Calculated properties

monoclinic AuNd2OP2 (C2/m)
functional: r2SCAN
per-atom electron population of the occupied O(2p) states: 4.8
mean energy of the filled oxygen 2p states measured from the Fermi level: -4.58 eV

monoclinic AgAuIn3 (P2/m)
functional: r2SCAN
heat of formation: -0.10 eV/atom

Ba3Al2Se6 (C2/c)
functional: r²SCAN+rVV10
elastic stiffness constant C46: -1.6 GPa

CsLiHgSe2 (I-4m2)
functional: r²SCAN+rVV10
m_h (∥ ab): 1.4 m_0
hole eff. mass (c direction): 0.58 m_0

orthorhombic BaO3Sr2 (Immm)
functional: MACE-MPA-0 (machine-learned potential)
min. optical phonon freq. at Γ (imag. as negative): 78.26 cm⁻¹

tetragonal SeSn4Te4Zn (I4mm)
functional: PET-OMat-S (machine-learned potential)
volume per atom: 30.3 Å^3/atom

SnGe2Si2 (R3m)
functional: optB86b-vdW
DOS within ~0.2 eV of E_F: 0.026 states/eV per atom

montroydite (mercuric oxide) (Pnma)
functional: HSE06
calculated smallest direct gap: 2.86 eV
calculated band-gap energy (incl. SOC): 2.37 eV
calculated lowest direct bandgap including spin-orbit interaction: 2.84 eV
experimental value: band gap = 1.9 eV (powder)

tetragonal ordered TaW0.5Mo0.5 (P4/mmm)
functional: HSE06
calculated band gap: 0.00 eV

CsLiHfF6 (P-31c)
functional: r2SCAN
m_h (∥ ab): 6.2 m_0
hole eff. mass (c direction): 2.8 m_0

orthorhombic MgP2 (Cmce)
functional: HSE06+SOC
900 K conductivity-to-relaxation-time ratio (undoped): 0.0013 ×10¹⁸ per Ω m s

tetragonal Si2Th3 (P4/mbm)
functional: r2SCAN
real part of the dielectric function at 633 nm: -8.6
imaginary part of the dielectric function at 633 nm: 26

CaBiSbO6 (P312)
functional: r2SCAN
ρ_calc: 6.12 g/cm3
energy above the lowest-energy combination of other phases: 42 meV per atom
cohesive energy (E_coh): 4.40 eV/atom

orthorhombic B2Mo3N6 (Cmcm), spin polarization neglected
functional: r2SCAN
volume per atom: 9.4 Å^3/atom

C22H18Cl2N2Pd (P-1)
functional: r²SCAN+rVV10
electric field gradient V_zz at N: -3.97 ×10²¹ V/m²
EFG asymmetry parameter η at the N site: 0.22
magnitude of the N quadrupole coupling constant: 1.96 MHz
max. NQR freq. (N): 1.58 MHz
electric field gradient V_zz at Cl: 18.8 ×10²¹ V/m²
EFG asymmetry parameter η at the Cl site: 0.11

monoclinic K2NpSe4Sn (P2/m)
functional: r²SCAN+rVV10
valence-band hole effective mass at an angle of 8° to a: 0.37 m_0
hole effective mass along b: 1.5 m_0
hole effective mass at 8° from the normal to the ab plane: 3.3 m_0

cubic perovskite barium ruthenate (Pm-3m)
functional: r2SCAN
1D u_rms(Ba) at 0 K: 0.034 Å
1D u_rms(Ru) at 0 K: 0.029 Å
1D u_rms(O) at 0 K: 0.060 Å

tetragonal Be3CuO4 (I-42m), double counting: following, bands: r2scan, kelvin: 600
functional: r²SCAN+DMFT at 600 K, paramagnetic
DMFT band gap in the paramagnetic phase: 4.1 eV
largest persistent on-site moment along one axis in the paramagnetic DMFT solution: 0.90 μB
max. local √⟨m_z²⟩ (DMFT): 0.96 μB

orthorhombic La3Sc2Zn3 (Immm)
functional: r2SCAN
heat of formation: -0.23 eV/atom

hexagonal CCoZr (P-62m)
functional: r²SCAN+rVV10
net magnetic moment μ: 0.39 μ_B/atom

tetragonal AuPd4Sb3Sr2 (P-4m2)
functional: r2SCAN
Pd–Sb nearest-neighbor distance: 2.60 Å
Pd–Au nearest-neighbor distance: 2.69 Å
Sr–Au nearest-neighbor distance: 3.49 Å

Zr4GaSnN2 (P-6m2)
functional: r²SCAN+SOC
heat of formation: -1.25 eV/atom

tetragonal ScSi4V2 (I4/mmm), at p = 8 GPa
functional: r2SCAN
lattice constant a: 6.113 Å
c: 4.922 Å
ρ_calc: 4.680 g/cm3
mean nearest-neighbour distance: 2.446 Å
average nearest-neighbor distance at the 9-coordinate Si site: 2.534 Å

monoclinic ordered Mg0.5Zn0.5Se (Cm), Li_Zn, 2a site (0.75, 0, 0.25), most favorable growth conditions for the defect
functional: r²SCAN+rVV10 with HSE06 band edges
remark: further charges may be stable
defect formation energy at mid-gap: 0.15 eV

amorphous Si14Ge13Te61Se12
functional: r²SCAN+rVV10
remark: a learned potential made the glass
volumetric mass density: 4.874 g/cm3
elastic modulus: 18.081 GPa
mean coordination: 2.593
mean bond distance: 2.581 Å
ΔE_form: -0.018 eV/atom

monoclinic H2HfMgO4 (P21/c)
functional: HSE06
calculated smallest direct gap: 6.49 eV

BiInTe (Pnma), holes
functional: HSE06+SOC
Seebeck coefficient at 900 K and a carrier concentration of 1e+18 cm⁻³: -107 μV/K
Seebeck coefficient at 900 K and a carrier concentration of 1e+19 cm⁻³: 88 μV/K
Seebeck coefficient at 900 K and a carrier concentration of 1e+20 cm⁻³: 218 μV/K
Seebeck coefficient at 900 K and a carrier concentration of 1e+21 cm⁻³: 67 μV/K

Sr7Bi3N2 (Cmmm)
functional: r²SCAN+rVV10
DOS at the Fermi level (SOC included): 0.40 per eV per atom

tetragonal AlCaInSe4 (I-4)
functional: LDA
remark: doubtful: it relaxed to a cell whose proportions differ from the given one's by over 8%
volume per atom: 26.1 Å^3/atom

InNbO4 (F-43m)
functional: MS2
remark: doubtful: it includes the strain energy of another functional's geometry
heat of formation: -2.09 eV/atom

triclinic GaSSe (P1)
functional: r²SCAN+rVV10 and r²SCAN
remark: signs depend on the cell's orientation
piezoelectric strain coefficient d21: -2.5 pC/N
piezoelectric strain coefficient d22: -15.0 pC/N
piezoelectric strain coefficient d23: 2.8 pC/N
piezoelectric strain coefficient d24: 3.5 pC/N
piezoelectric strain coefficient d25: 1.7 pC/N
piezoelectric strain coefficient d26: -15.7 pC/N

hexagonal Ir3O12Sr5 (P-62m)
functional: r2SCAN
1D u_rms(Sr) at 0 K: 0.038 Å
1D u_rms(Ir) at 0 K: 0.026 Å
1D u_rms(O) at 0 K: 0.054 Å